Computed values

| Crystal | Space group | System | lab value | Functional | Result |
|---|---|---|---|---|---|
| LiV2H4 | C2/m | - | - | r²SCAN | net magnetization 0.00 μ_B/atom |
| Y2C | R-3m | -1.5% uniaxial strain along [0001] | unstrained Y2C (R-3m): volume = 22.71 Å³/atom (diffraction) | GGA-PBEsol | atomic volume 22.1 Å³/atom |
| zincblende InP | - | - | C44 = 45.6 GPa (zincblende, 300 K), Poisson's ratio = 0.369 (zincblende, single crystal, 300 K, stress and transverse strain within {111} plane, from measured elastic constants, ultrasonic wave velocities), Vickers hardness = 435 kgf/mm², or 4.27 GPa (sphalerite, square pyramid, H50 load), longitudinal speed of sound = 4.99 km/s, transverse speed of sound = 3.08 km/s, Debye temperature = 420 K (zincblende, 273 K, calorimetric) | DFT-LDA | elastic stiffness constant C44 45.60 GPa; isotropic Poisson ratio (VRH) 0.294; empirically predicted hardness HV 5.121 GPa; polycrystalline longitudinal sound velocity 4.883 km/s; transverse acoustic velocity vT in polycrystalline form 2.637 km/s; elastic Debye temperature θD 300.4 K |
| ordered Ge₀.₅Si₀.₅C | P-4m2 | +0.5% uniaxial strain along [001] | - | HSE06@PBE | calculated energy band gap 2.33 eV |
| SnCuO₂ | P4mm | 2D slab, 3 layers | - | DFT-LDA | energy of cleavage 0.47 J m-2 |
| RuVN₂ | P-6m2 | - | - | r²SCAN | lowest zone-center optical phonon frequency (negative if imaginary) -189.6 cm-1 |
| GaBP2 | P-4m2 | - | - | LAK | CBM effective mass 0.27 m0 |
| InAs | I-4m2 | - | InAs (F-43m): cohesive energy = 145 kcal/mol; InAs (zincblende, F-43m): density = 5.7 g/cm³ (298 K) | GGA-PBE | ρ_calc 6.73 g cm⁻³; energy of cohesion 2.61 eV atom⁻¹; density of states at the Fermi energy 0.42 per eV per atom |
| VFe2In | Fm-3m | - | - | DFT-LDA | formation energy per atom 0.01 eV atom⁻¹ |
| Mo | Im-3m | - | volume = 15.57 Å³/atom (diffraction) | LAK | atomic volume 16.4 Å³/atom |
| AlCrO3 | R-3 | double counting: following, kelvin: 300 | - | PBEsol+DMFT at 300 K, paramagnetic | calculated paramagnetic-phase band gap from dynamical mean-field theory 2.8 eV; largest long-lived local moment of the paramagnet along a single axis from dynamical mean-field theory 2.9 μ_B; highest DMFT-calculated instantaneous local moment along the quantization axis 3.06 μ_B |
| SbF3 | R3m | - | - | r2SCAN+rVV10 | net magnetization 0.00 μ_B/atom |
| KAg2AsO4 | I-42m | - | - | r²SCAN | ρ_calc 5.35 g cm⁻³; energy above the convex hull of competing phases -12 meV/atom; energy of cohesion 3.75 eV atom⁻¹ |
| NiMnMoO₆ | P312 | - | - | r2SCAN+U | ρ_calc 5.49 g cm⁻³ |
| perovskite CsCdF₃ | - | - | - | HSE06@PBE | calculated energy band gap 5.26 eV |
| Ba₆FeO₇ | Immm | - | - | r2SCAN+U | calculated energy band gap 0.98 eV |
| SrReO₃ | R-3c | transition: Néel | - | PBE linear response | paramagnetic Curie temperature θp from linear-response theory -703 K; width of the magnon spectrum calculated by linear response 356 meV; spin-wave speed c from linear-response exchange parameters 120.2 km/s |
| AgPt₂O₅ | C2/c | - | - | r²SCAN | maximum local magnetic moment 0.29 μ_B; spontaneous magnetization 0.00 T; magnitude of the spin polarization at the Fermi level 0.0 %; energy change from FM to the most stable non-FM ordering -11 meV per magnetic atom |
| NdRu₂P₂ | I4/mmm | - | - | r²SCAN | ρ_calc 8.06 g cm⁻³; energy above the convex hull of competing phases -51 meV/atom; density of states at the Fermi energy 0.38 per eV per atom |
| zincblende CdSe | F-43m | +2.4% biaxial strain in the (111) plane, other dimensions held | unstrained CdSe (P63mc): hole mass = 0.6 m_e (density-of-states) | DFT-LDA | hole conductivity effective mass (directional harmonic mean) 0.131 m0; strain energy per atom 12.48 meV/atom; average in-plane stress (σxx + σyy)/2 (tensile > 0) 2.848 GPa |
| La₂Au₂Cd | P4/mbm | - | - | PBEsol with the coupling to phonons | linear specific heat coefficient 14.45 mJ/(mol K²) |
| Cs2KScF6 | Fm-3m | - | - | HSE | formation energy per atom -3.46 eV atom⁻¹ |
| KCrO₂ | R-3m | - | - | a test of r2SCAN's magnetic order (no splitting calculated) | HSE06-calculated average altermagnetic (AM) splitting of opposite-spin bands 0.000 eV |
| ScVFe4Si4 | Pmc21 | - | - | r²SCAN | atomic volume 12.6 Å³/atom |
| Sr₂OsO₅ | C2/m | - | - | r²SCAN | atomic volume 13.3 Å³/atom |
| BaB₂O₄ | P2₁2₁2₁ | - | - | DD-r2SCANH with spin-orbit coupling | lowest direct band-to-band transition energy minus band gap in DD-r2SCANH 0.00 eV |
| B3As | R3 | - | - | HSE | calculated energy band gap 2.38 eV |
| ordered Zr₀.₅Ti₀.₅Te₂ | C2/m | - | - | r2SCAN+rVV10 | ρ_calc 6.17 g cm⁻³; energy above the convex hull of competing phases 16 meV/atom; energy of cohesion 4.41 eV atom⁻¹; density of states at the Fermi energy 0.32 per eV per atom |
| TiZr2N3 | I4/mmm | - | - | DFT-LDA | atomic volume 10.8 Å³/atom |
| perovskite KNiF3 | Pm-3m | - | band gap = 6.2 eV (cubic perovskite, approximate value), density = 3.986 g/cm³ (cubic perovskite, 298 K, X-ray density) | HSE | calculated lowest direct bandgap 6.19 eV; ρ_calc 3.93 g cm⁻³ |
| Li2MgPb | Fm-3m | - | volume = 19.49 Å³/atom (diffraction) | GGA-PBEsol | atomic volume 19.1 Å³/atom |
| Ru₃Al₂B₂ | Cmmm | - | - | r²SCAN | ρ_calc 8.08 g cm⁻³; energy above the convex hull of competing phases 81 meV/atom; energy of cohesion 6.01 eV atom⁻¹; density of states at the Fermi energy 0.35 per eV per atom |